PET-OMAD-S (machine-learned potential) run on YVO4 (I41/amd), +1% uniaxial strain along [001] finished: volume = 13.2 Å³ per atom; vs observed: unstrained YVO4 (I41/amd): volume = 13.28 Å³/atom (diffraction)
DFT (r2SCAN) run on Al₄RhRu₃ (P4/mmm) finished: plasma frequency = 6.16 eV, rms Fermi velocity = 5.47 ×10⁵ m/s, resistivity times mean free path = 8.45 ×10⁻¹⁶ Ω m², lowest plasma frequency = 4.71 eV, highest plasma frequency = 6.78 eV, resistivity times mean free path along best axis = 6.88 ×10⁻¹⁶ Ω m²
r²SCAN+rVV10 run on AuBa₈Pd₃ (R3̄m) finished: calculated band gap with spin-orbit coupling = 0.00 eV
DFT (r2SCAN) run on CaGa₂S₂Se₂ (Cccm), at a temperature of 300 K finished: median free path (heat carriers) = 6.6 nm, median speed (heat carriers) = 2.2 km/s, median lifetime (heat carriers) = 3.0 ps
r²SCAN+U shifted to the HSE06 gap run on Mn2Si2O7 (Cmcm) finished: refractive index at 589 nm (along a) = 1.82, refractive index at 589 nm (along b) = 1.81, refractive index at 589 nm (along c) = 1.92
r²SCAN+rVV10 run on Ag₂Br₃Cs (Cmcm) finished: energy above hull = 21 meV/atom, cohesive energy = 2.89 eV/atom, density = 4.97 g/cm³
DFT (r2SCAN) run on GePd₅Sc₆(100) slab (Immm), terminated by GePd5Sc6 over GePd5Sc6 finished: tensile surface stress averaged over directions = 1.7 N/m
DFT (r2SCAN) run on La2Rh3ZnAs4 (P-4m2) finished: formation energy = -0.98 eV per atom
r²SCAN+rVV10 with HSE06 band edges run on MoₓW₁₋ₓS₂ (x = 0.75)/GaSe vdW heterojunction finished: electron barrier from the lower sheet into the upper = -0.734 eV
DFT (r2SCAN) run on O₄RuV (Pc) finished: volume = 10.0 Å³ per atom
HSE06 + spin-orbit coupling run on OsSbTe (P2₁/c), positive charge carriers (holes) finished: highest power factor over relaxation time (with a coefficient of at least 100 microvolt per K, 300 K) = 15 ×10¹⁰ W/(m K² s)
r²SCAN+U+rVV10 run on BiCl₈Mn₂ (P1̄) finished: field gradient Vzz (Bi) = 8.12 ×10²¹ V/m², field gradient's asymmetry (Bi) = 0.92, quadrupole coupling size (Bi) = 82.9 MHz, highest NQR line (Bi) = 12.8 MHz, field gradient Vzz (Mn) = 1.36 ×10²¹ V/m², field gradient's asymmetry (Mn) = 0.38
optB88-vdW run on C₄MoNb₆Ta (P3m1) finished: density of states within about 0.4 eV of the Fermi level = 0.476 states/eV per atom
DFT (r2SCAN) run on CaOsRuO6 (P312), on the lattice of SrOsRuO6 (remark: doubtful) finished: calculated smallest direct gap = 0.554 eV
DFT (r2SCAN) run on As₄HfNiPd₃TiZr (Pm) finished: field gradient Vzz (Ni) = 1.13 ×10²¹ V/m², field gradient's asymmetry (Ni) = 0.19, quadrupole coupling size (Ni) = 4.44 MHz, highest NQR line (Ni) = 2.23 MHz
r²SCAN + spin-orbit coupling run on Ca₂O₅W (C2), positive charge carriers (holes) finished: Seebeck coefficient at 300 K (doping 1e+18 per cm³) = 686 μV/K, Seebeck coefficient at 300 K (doping 1e+19 per cm³) = 488 μV/K, Seebeck coefficient at 300 K (doping 1e+20 per cm³) = 294 μV/K, Seebeck coefficient at 300 K (doping 1e+21 per cm³) = 125 μV/K
DFT (r2SCAN) run on Bi₂MgO₅ (Cmcm) finished: volume = 15.4 Å³ per atom
DFT (r2SCAN) run on Ru₄Si₂Y (P4₂/mnm) finished: absorption of a small sphere in water (400 to 700 nm) = 11 μm²/μm³, absorption of a small sphere in water (700 to 1350 nm) = 3.7 μm²/μm³
DFT (r2SCAN) run on InO₆Y₃ (R3̄) finished: static dielectric constant = 11.6
PBEsol+D3 run on chalcopyrite silver gallium sulfide (I4̄2d), germanium incorporated on the silver sublattice (Ge_Ag), 1 out of 8 (remark: doubtful: it includes the strain energy of another functional's geometry) finished: substitution energy = 2.01 eV
r²SCAN+rVV10 run on BaSn₅Te₆ (C2/m) finished: band centre from the valence band top (filled shells, Te 5s) = -11.22 eV, electrons per atom (filled shells, Te 5p) = 4.5, band centre from the valence band top (filled shells, Te 5p) = -2.60 eV
DFT (r2SCAN) run on CuGeNd₃S₇ (P6₃) finished: electron density of states mass = 1.2 m_e, effective density of conduction states at 300 K = 3.4e+19 per cm³, distance to the next conduction band = 0.39 eV, hole mass = 1.5 m_e, hole density of states mass = 2.6 m_e, effective density of valence states at 300 K = 1.1e+20 per cm³
r²SCAN+rVV10 run on C₆H₁₀Br₄FeN₂ (P2₁/m) finished: distance to the next valence band of its spin = 0.00 eV
hybrid DFT (HSE06) run on CrMoV₂ (P4/mmm) finished: calculated band gap = 0.00 eV
DFT (r2SCAN) run on Ti2Nb2VB6 (Cmmm) finished: nearest neighbours (B–B) = 1.72 Å, nearest neighbours (Ti–B) = 2.30 Å, nearest neighbours (Nb–B) = 2.37 Å, nearest neighbours (V–B) = 2.39 Å
DFT (PBEsol) run on NaSSb (P2₁/m) finished: lowest optical phonon at the zone centre (negative if imaginary) = 21.94 cm⁻¹
DFT (PBEsol) run on GeMoZr(001) slab (Pnma), 16.6 Å thick layer finished: work function = 4.21 eV
DFT (r2SCAN) run on AuO₆Sm₃ (P1̄) finished: elastic constant (C44) = 54.4 GPa, elastic constant (C55) = 76.9 GPa, elastic constant (C66) = 55.6 GPa, elastic constant (C14) = 6.3 GPa, elastic constant (C15) = -10.9 GPa, elastic constant (C16) = -6.3 GPa
DFT (r2SCAN) run on GeHf₃O₈ (I4̄2m) finished: highest phonon frequency = 805 cm-1, highest longitudinal phonon frequency at gamma = 795 cm-1, mean phonon frequency = 386 cm-1, Debye temperature of the mean phonon frequency = 741 K, widest phonon gap = 7 cm-1, zero point energy = 71.9 meV/atom
HSE12 run on Co₂O (Pnnm), in the Co₂N lattice finished: calculated band gap = 0.00 eV
DFT (r2SCAN) run on Fe2CoZn (P4/mmm) finished: resistivity times mean free path along worst axis = 15.8 ×10⁻¹⁶ Ω m², spin polarisation of current = 27 %
DFT (r2SCAN) run on full-Heusler MnRu₂Si (remark: metallic, and in good metals electrons carry most of the heat) finished: electronic thermal conductivity by Wiedemann Franz at 300 K (PBEsol) = 21 W/(m K), bulk over shear modulus = 1.79, longitudinal sound speed = 6.95 km/s, transverse sound speed = 3.93 km/s, mean sound speed = 4.38 km/s, Debye temperature = 558 K, minimum lattice thermal conductivity = 1.5 W/(m K)